We ran r2SCAN with HSE06 band edges on a substitutional Li impurity at the Zn site in Zn₃TeS₂ (Cc, #9) (site 4a at 0.04 0.24 0.5) (remark: further charges may be stable) and found that its (0/1-) CTL above the VBM is 0.46 eV and its (0/1-) CTL below the CBM is 2.11 eV.

We ran r2SCAN+rVV10 on AlB2-type YSi₂(101̄0) deposited on AgInS₂(110), fit 4 and found that its shortest interatomic distance across the interface is 2.17 Å and its interfacial dipole energy is -0.0939 eV.

When n-type carriers in chalcopyrite InGaP₂ (I4̄2d, #122) is calculated with HSE06 + SOC, the highest power factor normalised by the relaxation time at room temperature with a Seebeck coefficient of magnitude no less than 100 microvolts per K is 1.3 ×10¹⁰ W/(m K² s).

When CaPt₂Ga₅ (Immm, #71) is calculated with r2SCAN, the density of states at the Fermi energy is 0.25 per eV per atom.

We ran r2SCAN on CaAu₆Zn₄ (P6̄m2, #187) and found that its average imaginary part of the interband relative permittivity (800–2500 nm) is 54.

We ran EAM (force field) on FeNi9Pd2 (P4/mmm) and found that its shear modulus (VRH average) is 64.71 GPa, its E_VRH is 170.8 GPa, its stiffness matrix element C11 is 208.3 GPa, its stiffness matrix element C12 is 133.4 GPa, its stiffness matrix element C13 is 135.9 GPa and its stiffness matrix element C33 is 196.7 GPa.

We ran HSE06 on Rb₃YAc₂O₆ (C2/m, #12) and found that its calculated band gap Eg is 4.48 eV.

When VO (Pmmn) is calculated with r2SCAN+U and HSE06, the highest infrared-active longitudinal optical mode frequency is 636 cm-1.

When a substitutional W impurity at the Sb site in rosiaite-type CaSb₂O₆ is calculated with r2SCAN with HSE06 band edges, the full width at half maximum of the emission band at room temperature for hole capture at charge 0 is 0.63 eV.

We ran r2SCAN on Ta₂NbZn (P2₁/m, #11) and found that its nearest-neighbour Ta–Zn distance is 2.70 Å, its nearest-neighbour Nb–Zn distance is 2.78 Å and its shortest Ta–Ta distance is 2.81 Å.

When BaSrCdMoO₆ (F4̄3m, #216) is calculated with r2SCAN (remark: without LO-TO splitting), the highest Γ-point phonon frequency is 832 cm-1.

When SrO₂ (C2/c, #15) is calculated with r2SCAN, the K/G is 2.15, the longitudinal elastic wave velocity (vl) is 4.99 km/s, the sound velocity vT (shear mode) is 2.67 km/s, the average sound velocity is 2.98 km/s, the Debye temperature θD is 360 K and the κ_min is 0.95 W/m·K.

When holes in SbTeI (C2/m) is calculated with r2SCAN + SOC (remark: The undoped crystal's own electrons and holes change the coefficient by 10 μV/K or more up to 10¹⁹ per cm³ at 900 K, and the second set's often at heavier doping and lower temperature too. Those values hang on the gap, and on giving electrons and holes the same relaxation time. r2SCAN usually makes a gap too narrow. HSE06 gives these bands a gap of 1.04 eV), the thermoelectric power at 600 K and a carrier density of 1e+18 cm⁻³ is 652 μV/K, the thermoelectric power at 600 K and a carrier density of 1e+19 cm⁻³ is 459 μV/K, the thermoelectric power at 600 K and a carrier density of 1e+20 cm⁻³ is 269 μV/K and the thermoelectric power at 600 K and a carrier density of 1e+21 cm⁻³ is 116 μV/K.

When P63mc MoN(10-10) on C2/c Ba2ZnO3(001) is calculated with r2SCAN+rVV10, the shortest interatomic distance across the interface is 2.17 Å.

When GeSiO4 (C2221) is calculated with r2SCAN, the bulk elastic modulus is 19 GPa.

When ye'elimite (Ca₄Al₆O₁₂(SO₄)) (I4̄3m, #217) is calculated with r2SCAN, the volume is 13.9 A^3/atom. As measured, Ca4Al6O12(SO4) (I23) has a volume of 14.37 Å³/atom (diffraction).

When vacancy-ordered double perovskite K₂PdCl₆ (Fm3̄m, #225) is calculated with r2SCAN, the K 3p PDOS per atom integrated over occupied states is 6.0, the centre of gravity of the occupied K 3p states with respect to the top of the valence band is -11.47 eV, the Pd 4d PDOS per atom integrated over occupied states is 8.2, the centre of gravity of the occupied Pd 4d states with respect to the top of the valence band is -3.43 eV, the Cl 3p PDOS per atom integrated over occupied states is 5.4 and the centre of gravity of the occupied Cl 3p states with respect to the top of the valence band is -1.46 eV.

When LuAgMgTe3 (R3m) (temperature: 600, bands: hse06, carriers: electrons, doping: 19) is calculated with AMSET without the carriers' screening of phonons (r2SCAN's bands fitted to HSE06's, with spin-orbit coupling), the Seebeck coefficient calculated with AMSET at 600 K and an electron concentration of 10¹⁹ cm⁻³ is -471 μV/K, the AMSET-calculated power factor (PF) at 600 K, maximised over electron concentration is 19.1 μW/(cm K²), the AMSET power factor at 600 K and optimal electron doping along the most favourable axis is 28.6 μW/(cm K²), the thermoelectric power factor (PF) anisotropy ratio, best/worst axis, with electron doping optimised for the best axis (AMSET, T = 600 K) is 154.4 and the zT_max (n-type, 600 K, assumed κ_lat) is 0.78.

When TaRuSb(110) deposited on As₂Se₃(010) is calculated with r2SCAN+rVV10, the work of separation is 1.44 J/m2, the shortest interatomic distance across the interface is 2.47 Å and the interfacial dipole energy is -0.20 eV.

We ran r2SCAN on Ba3Zn2Pb2Ge2 (Cm) (on the lattice of Ba3Zn2Sn2Pb2) and found that its average distance from each atom to its closest neighbor is 2.952 Å and its mean distance d_avg of the 3 nearest atoms from the Ge site is 2.770 Å.

When a substitutional Y impurity at the La site (next to 6 Te) in La₄Te₃S (R3̄m, #166) (1 in 16) is calculated with r2SCAN+SOC (remark: doubtful: it includes the strain energy of another functional's geometry), the energy of substitution is 0.56 eV.

We ran r2SCAN+rVV10 on Imm2 Cu2GeTe3(010) on Pa-3 RuSe2(100) and found that its shortest interatomic distance across the interface is 2.36 Å and its interfacial dipole energy is -0.05 eV.

We ran r2SCAN+SOC on Ta₂Nb₄Mo₃W₃ (Cm, #8) and found that its formation energy per atom is -0.06 eV/atom.

When FeMoO₄ (P2/c, #13) is calculated with r2SCAN+U, the electric field gradient Vzz at Fe is 18.2 ×10²¹ V/m², the η of the EFG at Fe is 0.04, the electric field gradient Vzz at Mo is 9.38 ×10²¹ V/m², the η of the EFG at Mo is 0.81, the Mo NQCC (absolute value) is 4.99 MHz and the maximum molybdenum nuclear quadrupole resonance (NQR) frequency is 1.36 MHz.